Simulation summary

Within HSE06 + spin-orbit coupling, mobile electrons in TiSnO₃ [P2₁/m, monoclinic] is found to have a S (300 K, doping 1e+18 cm⁻³) of -714 μV K⁻¹, a S (300 K, doping 1e+19 cm⁻³) of -516 μV K⁻¹, a S (300 K, doping 1e+20 cm⁻³) of -321 μV K⁻¹ and a S (300 K, doping 1e+21 cm⁻³) of -152 μV K⁻¹. Within HSE06 with r²SCAN's spin-orbit shift, a vertical PtTe₂/PtSTe heterostructure of monolayers is found to have a computed band gap Eg of PtSTe of 1.23 eV and a computed band gap Eg of PtTe₂ of 0.646 eV. Within hybrid DFT (HSE06), a neutral vacant lanthanum site (Va_La) (next to 3 P and 3 Te) in La₈P₃NTe₄ [R3̄m, rhombohedral] (32-atom cell, chemical potentials of the pure elements) (remark: doubtful: it includes the strain energy of another functional's geometry) is found to have a formation energy E_f of 3.92 eV. Within DFT (PBEsol), LaRhF₆ [R3̄, rhombohedral] is found to have a bulk modulus B of 4 GPa. Within DFT (r2SCAN), a neutral Ni vacancy (site 1 of 3) in La2IrNi4Sb3 [P-4m2] (30-atom cell) is found to have a N(E) within ~0.4 eV of EF of 0.871 states/eV per atom. P3121 Te(10-10) on Fm-3m MgO(100) was studied in r²SCAN+rVV10 with HSE06 band edges, where its VBO (Te relative to MgO) equals 1.99 eV and its CBO (Te relative to MgO) equals -4.29 eV. Within r²SCAN + spin-orbit coupling, electrons in Rb2PtF6 [P-3m1] (remark: The electrons are so heavy that they may hop rather than move in bands, which the calculation assumes) is found to have a maximum power factor divided by relaxation time at 300 K of 17 ×10¹⁰ W/(m K² s), a maximum power factor divided by relaxation time at 600 K of 15 ×10¹⁰ W/(m K² s) and a maximum power factor divided by relaxation time at 900 K of 13 ×10¹⁰ W/(m K² s). Within DFT (r2SCAN), UMoO₆ (uranyl molybdate) [P2₁/c, monoclinic] is found to have a mean atomic volume of 16.6 Å³/atom. Measurements on it find a volume of 16.21 Å³/atom (diffraction).